Simulation summary

compound  symmetry  case  experiment  functional  remark  result
TbIG (terbium iron garnet)  -  -  -  vdW-DF3-opt2  -  bulk modulus B0 159 GPa
tetragonal SnO2(101)/palmierite-type Sr3V2O8(0001) stack  -  -  -  r2SCAN+rVV10  -  ideal work of separation (W_sep) 1.25 J m-2; shortest film–substrate distance 2.09 Å; interfacial dipole shift 4.33 eV
Sn2Cd2PSb3  C2  (001) biaxial strain, ε = +2.4%  -  TPSS  -  computed VBM–CBM gap 0.00 eV
Ru3VSi2  P4/mmm  -  -  r²SCAN  -  absorption cross section per unit volume of a small sphere in water from 400 to 700 nm 7.7 μm²/μm³; absorption cross section per unit volume of a small sphere in water from 700 to 1350 nm 4.8 μm²/μm³
barium aluminum niobate  Fm-3m  absolute temperature 300 K  -  r²SCAN  -  cubic force at classical thermal amplitudes (% of harmonic) 13; four-phonon percentage of the total scattering rate of heat-carrying phonons 4; 100 × κC/(κP + κC) 6
CuC3H6S3I  P-1  -  -  r2SCAN+rVV10  -  per-atom electron population of the occupied I(5p) states 5.5; centre of gravity of the occupied I 5p states with respect to the top of the valence band -2.84 eV
Ti2Yb2O5Se2  C2/m  -  -  HSE06  -  magnitude of the largest Yb magnetic moment within atomic spheres 0.98 Bohr magnetons
Ni6BP2(10-10) surface  P-62m  slab: large  -  r²SCAN  -  E_ads of H2O (r2SCAN) -0.56 eV
AlHoTeO6  P312  -  -  HSE06  4f levels left out  computed minimum direct band gap 5.74 eV; computed electronic band gap Eg with SOC included 5.49 eV
RhNi2Ag3O6  C2/m  -  -  r2SCAN+U  -  saturation magnetic polarisation Js 0.17 T; P(EF) 100 %
Sc2Ni2Si  C2/c  -  -  r²SCAN  -  unscreened Drude plasma frequency ħω_p 2.84 eV; smallest eigenvalue of the unscreened plasma frequency tensor 2.22 eV; lowest plasmon excitation energy 15.22 eV; plasmonic quality factor −ε1/ε2 at 633 nm 0.09; solar-weighted absorptance of an optically thick sample 43 %; fraction of daylight transmitted by a 10-nm-thick film 29 %
In3AgMg12  P4/mmm  -  -  r²SCAN  -  unscreened Drude plasma frequency ħω_p 6.49 eV; smallest eigenvalue of the unscreened plasma frequency tensor 5.69 eV; lowest plasmon excitation energy 11.16 eV; plasmonic quality factor −ε1/ε2 at 633 nm 2.1; solar-weighted absorptance of an optically thick sample 15 %; fraction of daylight transmitted by a 10-nm-thick film 22 %
CaBr2·6H2O  P321  Se incorporated on the Br sublattice (Se_Br)  -  DD-RSH-CAM  -  trap level Et − Ev (+/0) 2.84 eV; trap depth Ec − Et (+/0) 4.67 eV; trap level Et − Ev (0/−) 3.76 eV; trap depth Ec − Et (0/−) 3.75 eV
Li2GeTe3  Cc  -  -  r²SCAN  -  bulk modulus B0 23 GPa
La2Rh2Ga  Cmce  -  -  r²SCAN  -  per-atom electron population of the occupied La(5d) states 2.1; band center ε_5d − EF of occupied La states -2.31 eV; per-atom electron population of the occupied La(4f) states 0.2; band center ε_4f − EF of occupied La states -1.98 eV; per-atom electron population of the occupied Rh(4d) states 8.3; band center ε_4d − EF of occupied Rh states -2.57 eV
TlSbP2Se6  P21  -  band gap 1.68 eV (powder, diffuse reflectance)  r2SCAN+rVV10  -  computed VBM–CBM gap 1.68 eV
orthorhombic perovskite samarium orthoferrite  -  -  -  r2SCAN+U  -  maximum atomic-sphere spin moment excluding 4f moments 3.93 Bohr magnetons; average spin splitting within 1 eV below the valence band maximum 0.012 eV; avg. spin splitting (CBM to CBM + 1 eV) 0.005 eV; min E(other magnetic orders) − min E(altermagnetic orders) 31 meV per magnetic atom
Si7C  Pm  -  -  r²SCAN  -  volume per atom 17.3 Å^3/atom
CaSi7N10  Pc  -  -  r²SCAN  signs depend on the cell's orientation  piezo constant e31 2.24 C m⁻²; piezo constant e32 -0.80 C m⁻²; piezo constant e33 0.01 C m⁻²; piezo constant e35 0.68 C m⁻²
Ti5VC3N3  P3m1  -  -  PBEsol  -  electronic DOS in a window of about ±0.4 eV centered on the Fermi energy 0.359 states/eV per atom; Hill shear modulus 210.6 GPa; Young's modulus E in the Hill approximation 509.5 GPa; C11 568.9 GPa; C12 144.6 GPa; C13 164.3 GPa
Ti2MgHfAs2  I4mm  -  -  PBEsol  -  volume per atom 17.2 Å^3/atom
In2Ba4Te2S5  P4/mbm  -  -  HSE06  -  computed VBM–CBM gap 2.90 eV
Sn2AuCo9  P-3m1  -  -  HSE06  -  electronic DOS in a window of about ±0.4 eV centered on the Fermi energy 0.346 states/eV per atom; spin polarisation of the electronic states near the Fermi level -34.76 %; highest spin moment of any atom 2.135 Bohr magnetons
ZnMn(CO3)2  R-3  -  -  r2SCAN+U  -  stiffness coefficient c15 -5.4 GPa